DFT results

| compound | symmetry | system | functional | volume [Å³ per atom] | expt. |
|---|---|---|---|---|---|
| KInI4 | I-4 | - | r²SCAN | 50 | - |
| Bi5Y3Se12 | Pm, no. 6 | - | r2SCAN+rVV10 | 29 | - |
| CuPt-type In0.5Ga0.5As | - | - | r2SCAN+rVV10 | 25 | - |
| LaTi2O5F | Pnma | - | r²SCAN | 12 | - |
| BeRa2F6 | P-3m1, no. 164 | - | r²SCAN | 14 | - |
| AgI | Cmcm, no. 63 | - | r2SCAN+rVV10 | 28 | AgI (P6mm): volume 34.45 Å³/atom (diffraction) |
| WOsLiO6 | P42nm, no. 102 | - | r2SCAN+rVV10 | 11 | - |
| CoCuO2 | P63/mmc, no. 194 | - | r²SCAN | 10 | CoCuO2 (R-3m): volume 10.05 Å³/atom (diffraction) |
| Fe2CuO6 | P312, no. 149 | - | r²SCAN | 9 | - |
| InBP2 | P3m1, no. 156 | - | r²SCAN | 18 | - |
| Al2InN3 | I-4m2, no. 119 | (001) biaxial strain, ε = -4.5% | GGA-PBEsol | 11 | - |
| chalcopyrite TlCuS2 | - | - | r²SCAN | 22 | volume 21.87 Å³/atom (diffraction) |